SrAu6Si2 in #123 by DFT-r2SCAN → avg. Bader vol. (Sr) 17.2 Å^3, avg. Bader vol. (Au) 20.5 Å^3, avg. Bader vol. (Si) 15.1 Å^3
Co3AgCu3 in Imm2 by DFT (LDA) → magnetic moment per atom 0.63 Bohr magnetons per atom
Ta3PoI7 in #156 by r2SCAN+rVV10 → computed band-gap energy 0.58 eV
Ba5Ag2Sn in #69, neutral point defect Ag_i, 32 atoms/cell by OFR2 → density of states within about 0.4 eV of the Fermi energy 0.912 states/eV per atom
Pnma Sb2S3(100) on Pnma Bi2S3(100) by r2SCAN+rVV10 with HSE06 band edges → ΔEv (film relative to the substrate) 0.324 eV
CuNbO3(010) slab in #14, terminated by 2 O, with O beneath, from the bulk band edges by DFT-HSE06 → E_vac − E_CBM 4.50 eV
ordered Ga0.25In0.25Al0.5N in #12 by DFT-HSE06 → computed Eg (direct) 3.473 eV
D022 TaPd3 in I4/mmm, +3.6% uniaxial strain along [100] by DFT-r2SCAN → atomic volume 15.3 Å^3/atom [expt.: unstrained TaPd3 (I4/mmm): volume = 15.01 Å³/atom (diffraction)]
LaMnNi2 in #166 by r2SCAN + spin-orbit coupling → μ_orb of Ni (spins ∥ a) 0.008 Bohr magnetons
NiAlSi in #62 by DFT-r2SCAN → plasma frequency 6.35 eV, vF,rms 8.31 ×10⁵ m/s, resistivity–mean free path product (ρλ) 10.7 ×10⁻¹⁶ Ω m², min. plasma freq. 5.53 eV, max. plasma freq. 7.12 eV, ρλ product along the best axis 8.84 ×10⁻¹⁶ Ω m²
Ti2N2S(10-10) slab in #194, terminated by half a layer of S, with TiN beneath by DFT-r2SCAN → surface energy σ 1.02 J m-2
SrHOCl in #186, (11-20) in-plane biaxial strain of +2.25% by MS-PBEl → strain energy per atom 2.915 meV/atom, average in-plane stress (tensile positive) 1.183 GPa
TiPdAg in #107 by DFT-r2SCAN → Pd quadrupolar coupling constant CQ (absolute value) 95.0 MHz, maximum palladium nuclear quadrupole resonance (NQR) frequency 28.5 MHz, silver electric field gradient (Vzz) -4.59 ×10²¹ V/m², Ag-site field-gradient asymmetry parameter 0.00
Mg2BC in #160 by DFT-r2SCAN → crystal density 2.58 g/cm^3, E_hull (compound itself excluded from the hull) 200 meV/atom, cohesive energy of the solid 4.24 eV per atom, electronic density of states at the Fermi level N(EF) 0.23 per eV per atom
LaMgSi2 in I41/amd by r2SCAN+rVV10 → magnetic moment per atom 0.00 Bohr magnetons per atom
La2Pt4Zn3Ga in #115 by DFT-r2SCAN → lanthanum electric field gradient (Vzz) 2.28 ×10²¹ V/m², La-site field-gradient asymmetry parameter 0.94, La quadrupolar coupling constant CQ (absolute value) 11.4 MHz, maximum lanthanum nuclear quadrupole resonance (NQR) frequency 2.20 MHz, gallium electric field gradient (Vzz) -2.22 ×10²¹ V/m², Ga-site field-gradient asymmetry parameter 0.00
gallium phosphide by HSE06+D3 (remark: without LO-TO splitting) → top zone-centre optical mode 378 cm^-1 [expt.: highest zone-centre phonon = 366 cm⁻¹ (300 K, infrared reflectivity)]
Gd2VO4(AsO4) in #119 by DFT-HSE06 → computed band-gap energy 5.05 eV
monolayer InSe on Ta2Se by r2SCAN+rVV10 with HSE06 band edges (remark: this method failed a lab check: a barrier's change between two contacts, against spectra) → barrier height ΦBn 0.0796 eV, barrier height ΦBp 2.33 eV
Co3CrN4 in #121 by DFT-r2SCAN → Im ε_inter at ħω = 0.5 eV 88, Im ε_inter at ħω = 0.75 eV 63, Im ε_inter at ħω = 1 eV 42, Im ε_inter at ħω = 1.25 eV 32, Im ε_inter at ħω = 1.5 eV 25, Im ε_inter at ħω = 2 eV 20
AgAuO2 in #47 by DFT (LDA) → density of states within about 0.2 eV of the Fermi energy 0.451 states/eV per atom, mean magnitude of the group velocity on the Fermi surface 3.132 10⁵ m/s, isotropically averaged Drude plasma energy 3.134 eV, ρ × λ (directional average) 17.47 10⁻¹⁶ Ω m²
Y8P4S3 in C2/m by DFT-r2SCAN → Im ε_inter at ħω = 0.5 eV 39, Im ε_inter at ħω = 0.75 eV 18, Im ε_inter at ħω = 1 eV 18, Im ε_inter at ħω = 1.25 eV 12, Im ε_inter at ħω = 1.5 eV 7.1, Im ε_inter at ħω = 2 eV 3.6
Gd2YMg3AuGa2 in #38, 155Gd Mössbauer spectrum by DFT-r2SCAN → δ(Gd) relative to the SmPd3 source 0.38 mm/s, nuclear quadrupole coupling constant of gadolinium -3.91 mm/s, gadolinium electric field gradient (Vzz) -8.89 ×10²¹ V/m², Gd-site field-gradient asymmetry parameter 0.82
ordered Ba1.5Sr0.5Si in #26 by DFT-r2SCAN → ΔHf -0.43 eV per atom